Nb2O5 [P21/c, monoclinic]
functional: r²SCAN
energy of formation: -2.86 eV/atom
experiment: Nb2O5 (phase not stated): formation enthalpy = -1900.8 kJ/mol (298 K)

In2AlAs3 [Cm, monoclinic]
functional: SevenNet-0 (machine-learned potential)
energy of formation: -0.31 eV/atom

LaAuAl [Imm2, orthorhombic]
functional: r²SCAN
energy of formation: -0.82 eV/atom

Y5Ge3 [P63/mcm]
functional: r²SCAN
energy of formation: -0.93 eV/atom
experiment: formation enthalpy = -718.4 kJ/mol (298.15 K)

Y3Pd7Ge2 [I4/mmm, tetragonal]
functional: r²SCAN
energy of formation: -0.84 eV/atom

VSiO3 [R-3, rhombohedral]
functional: HSE
energy of formation: -2.67 eV/atom

IrIn4S2 [C2/m, monoclinic]
functional: r²SCAN+rVV10
energy of formation: -0.45 eV/atom

CaGe3 [R-3m]
functional: r²SCAN+rVV10
energy of formation: -0.40 eV/atom

Ca3SiO5 [P63mc, hexagonal]
functional: r²SCAN
energy of formation: -3.27 eV/atom
experiment: Ca3SiO5 (phase not stated): formation enthalpy = -3.3732 eV/atom (single crystal, 298 K)

SnSiC4P8 [P-43m, cubic]
functional: TM
energy of formation: 1.52 eV/atom

TiNbC [R3m, rhombohedral]
functional: PET-OMAD-S (machine-learned potential)
energy of formation: -0.64 eV/atom

Tl2LiMnH6 [P-3m1, trigonal]
functional: LDA
energy of formation: 0.01 eV/atom

CuHgSCl [Pbam]
functional: r²SCAN+rVV10
energy of formation: -0.51 eV/atom

BaPtBi [Imma, orthorhombic]
functional: r²SCAN+rVV10
energy of formation: -0.84 eV/atom

Sc2MoAl2Ga [C2/m, monoclinic]
functional: optB86b-vdW
remark: doubtful: it includes the strain energy of another functional's geometry
energy of formation: -0.44 eV/atom

chalcopyrite LiInSe2
functional: r²SCAN+rVV10
energy of formation: -1.03 eV/atom

Hf5ZrON4 [Cm]
functional: r²SCAN
energy of formation: -1.85 eV/atom

ErFeZn2 [C2/m, monoclinic]
functional: r²SCAN
energy of formation: -0.29 eV/atom

ZnHg3S4 [R3m]
functional: r²SCAN
energy of formation: -0.36 eV/atom

ScTi2N3 [P-3m1, trigonal]
functional: r²SCAN+SOC
energy of formation: -2.04 eV/atom

SrLa4Zn5 [P4/mmm, tetragonal]
functional: r²SCAN
energy of formation: -0.30 eV/atom

ZnIn5Te8 [C2, monoclinic]
functional: r²SCAN+rVV10
energy of formation: -0.40 eV/atom

Sr3Rh2Bi3 [Cmcm, orthorhombic]
functional: r²SCAN+rVV10
energy of formation: -0.72 eV/atom

MgZn2WAs4 [I-42m, tetragonal]
functional: HSE
remark: doubtful: it includes the strain energy of another functional's geometry
energy of formation: -0.05 eV/atom

AcLaS4 [Cm, monoclinic]
functional: r²SCAN
energy of formation: -2.14 eV/atom

TaZnAl2 [I4/mmm]
functional: r²SCAN
energy of formation: -0.22 eV/atom

rock-salt CsF [Fm-3m]
functional: PBE+D3
energy of formation: -2.72 eV/atom
experiment: formation enthalpy = -531.3 kJ/mol (298 K)

K2ReH9 [P-62m, hexagonal]
functional: rev-vdW-DF2
energy of formation: -0.27 eV/atom

Co6PdNi [P3m1, trigonal]
functional: r²SCAN
energy of formation: 0.05 eV/atom

TiTaMoRh [F-43m, cubic]
functional: r²SCAN
energy of formation: -0.50 eV/atom

Na3ZnF6 [R3, rhombohedral]
functional: r²SCAN
energy of formation: -2.55 eV/atom

CsCo(SeO4)2 [P-1, triclinic]
functional: r²SCAN+U
energy of formation: -1.10 eV/atom